DFT results

- LaHg3Al intermetallic (space group I4mm), in the LaZn3Al lattice: DFT-HSE06 min. optical phonon freq. at Γ (imag. as negative) 46.71 cm⁻¹
- NiCoP4O12 (space group C2/c), evaluated at temperature T = 300 K: r2SCAN+U median vg of heat-carrying phonons 2.9 km/s, median relaxation time τ of the heat carriers 3.7 ps
- NdPuN2I (space group P21/m): DFT-r2SCAN formation energy -1.6 eV per atom
- Ga5As3P2 (space group Cmc21): DFT-HSE06 formation energy -0.5 eV per atom
- HfIrPdZn intermetallic (space group I-4m2): DFT-r2SCAN bulk modulus B0 197 GPa
- C6O3N6(10-12) surface (space group P63/m): r2SCAN+D4 surface formation energy 0.1 J/m^2
- Cs5Tc2N6 (space group C2/c): r2SCAN+rVV10 a-axis hole mass mh,a 21 m0, effective mass of holes in the b direction 48 m0
- lithium mercury vanadium oxide LiHgVO4 (space group Cmcm), temperature: 300, grain: 50: DFT-HSE06 lattice thermal conductivity along the most conductive direction at 300 K from the Boltzmann transport equation with HSE06 2.95 W m⁻¹ K⁻¹, direction-averaged LTC in the isotopically pure limit at 300 K (phonon BTE at the HSE06 level) 2.36 W m⁻¹ K⁻¹, Γ_4ph/Γ_total of heat-carrying modes (300 K, BTE, HSE06) 24.3 %, Λ50 at 300 K (phonon BTE, HSE06) 12.5 nm, κ_lat (a axis, 300 K, HSE06 BTE) 1.29 W m⁻¹ K⁻¹, κL along b at 300 K (BTE, HSE06) 2.81 W m⁻¹ K⁻¹
- Fr2VCl6 (space group I4/mmm): r2SCAN+U+rVV10 magnetization M 0.1 μB/atom
- chromium tungsten selenide Cr2WSe5 (space group P312): r2SCAN+rVV10 V/N 21 A^3/atom
- K2ScSi4O10F (space group I4/m), evaluated at temperature T = 300 K: DFT-r2SCAN lattice thermal conductivity along [001] 2.0 W m⁻¹ K⁻¹
- iron copper germanide Fe2CuGe2 (space group Pmma), compare: mixture: DFT-PBEsol PBEsol equilibrium volume 12.69 A^3/atom, PBEsol formation energy -0.152 eV per atom, highest PBEsol on-site magnetic moment 1.28 Bohr magnetons [experiment: volume = 13.39 Å³/atom (diffraction)]
- Hf3Pd2Zn intermetallic (space group P4mm): DFT-r2SCAN D(EF) with spin-orbit interaction 0.54 per eV per atom
- Sc3Cu4Ga2 (space group C2/m): DFT-r2SCAN CIELAB lightness L* 77, color coordinate a* 5, colour coordinate b* 13, chroma C* 14
- francium potassium ruthenium fluoride Fr2KRuF6 (space group Fm-3m): DFT-r2SCAN n-type DOS effective mass 6.7 m0, effective density of states for electrons at T = 300 K 4.3e+20 per cm³, energy of the next same-spin conduction band above the lowest conduction band 1.69 eV, energy separation to the opposite-spin conduction band minimum 1.55 eV, valence-band hole effective mass 35 m0, m*_DOS,h 24 m0
- calcium magnesium palladium germanide CaMgPdGe2 (space group I-4m2): DFT-r2SCAN product of resistivity and electron mean free path along the least favourable axis 21.8 ×10⁻¹⁶ Ω m²
- Lu2Ge2O7 (space group P-1), Lu on the Ge site (LuGe), Wyck. 2i, x/a = 0.23, y/b = 0.94, z/c = 0.35: r2SCAN with HSE06 band edges PL FWHM (300 K, electron capture, initial charge 0) 0.71 eV
- ZnMn2GeO6 (space group R3), at 600 K: r2SCAN+U lattice thermal conductivity κL in the a direction 3.7 W m⁻¹ K⁻¹, κ_lat (b axis) 3.7 W m⁻¹ K⁻¹, lattice thermal conductivity along [001] 2.5 W m⁻¹ K⁻¹
- LiSi2N3 (space group Cmc21), Al at the Si position (AlSi), at the chemical potential limit most favorable to the defect: r2SCAN with HSE06 band edges (remark: further charges may be stable) defect formation energy with EF halfway between the VBM and CBM -0.23 eV
- LaYCo intermetallic (space group Immm), uniaxial strain ∥ [100]: +1.6%: HSE12 min. optical phonon freq. at Γ (imag. as negative) 38.39 cm⁻¹
- nickel iron sulfide Ni2FeS4 (space group Fd-3m): DFT-r2SCAN free-carrier plasma frequency 2.22 eV, rms band velocity at the Fermi level 2.62 ×10⁵ m/s, λ × ρ0 27.0 ×10⁻¹⁶ Ω m², current spin polarisation P -56 %
- Sn3Ge2Si (space group I-4m2): DFT-r2SCAN min. optical phonon freq. at Γ (imag. as negative) 56.87 cm⁻¹
- Hf5FeZn4 (space group P4/mmm): r2SCAN with spin–orbit coupling local orbital moment on Fe for spin quantisation along the c axis 0.048 Bohr magnetons
- YCu2GaAl intermetallic (space group Imm2): DFT-r2SCAN absorption cross section per particle volume (C_abs/V) for a small sphere immersed in water, 400 to 700 nm 23 μm²/μm³, absorption cross section per particle volume (C_abs/V) for a small sphere immersed in water, 700 to 1350 nm 4.8 μm²/μm³
- Pr3Si2S8Br (space group C2/c): DFT-r2SCAN elastic stiffness C44 31.7 GPa, elastic stiffness C55 14.3 GPa, elastic stiffness C66 21.9 GPa, elastic stiffness C15 1.9 GPa, elastic stiffness C25 -7.3 GPa, elastic stiffness C35 -14.9 GPa
- Mg3P2O8(011) [P21/c] on a BaCu2Se2(001) [Pnma] substrate: r2SCAN+rVV10 with HSE06 band edges VBM of the film relative to the substrate -4.14 eV, CBM of the film relative to the substrate 1.42 eV
- Sn2TeSe3 (space group Pmn21): r2SCAN+rVV10 real permittivity ε′ at 633 nm 12, imaginary part of the dielectric constant at a wavelength of 633 nm 10
- chalcopyrite CuAlS2 (space group I-42d), F on S's site, in the growth that favours it most: r2SCAN with HSE06 band edges (remark: further charges may be stable) defect formation energy with EF halfway between the VBM and CBM 2.09 eV
- cesium cobalt uranium oxide Cs2CoU3O12 (space group R-3m): r2SCAN+U n-type DOS effective mass 13 m0, effective density of states for electrons at T = 300 K 1.2e+21 per cm³, energy of the next same-spin conduction band above the lowest conduction band 0.00 eV, valence-band hole effective mass 2.6 m0, m*_DOS,h 5.5 m0, valence-band effective DOS at 300 K 3.2e+20 per cm³
- SrSnS2 (space group Amm2): rev-vdW-DF2 (remark: doubtful: the gap is so narrow that the bands may be inverted) harmonic average of the effective mass of holes over crystal directions 0.196 m0
- Sr3BiN (space group Pm-3m): r2SCAN+rVV10 6s-projected electron count per Bi site in the occupied bands 1.8, occupied Bi 6s band center relative to the valence band maximum -10.32 eV, 6p-projected electron count per Bi site in the occupied bands 4.9, occupied Bi 6p band center relative to the valence band maximum -1.82 eV, 2p-projected electron count per N site in the occupied bands 4.9, occupied N 2p band center relative to the valence band maximum -1.23 eV
- zirconium oxide ZrO2 (space group Pca21), N at the O position (NO), 4a site at (0.13, 0.43, 0.36): r2SCAN with HSE06 band edges (remark: further charges may be stable) no-phonon line energy for electron trapping by the defect in charge state 0 3.29 eV, average phonon energy for electron capture in charge state 0 55 meV, vertical emission energy for radiative electron capture by the 0 state 2.26 eV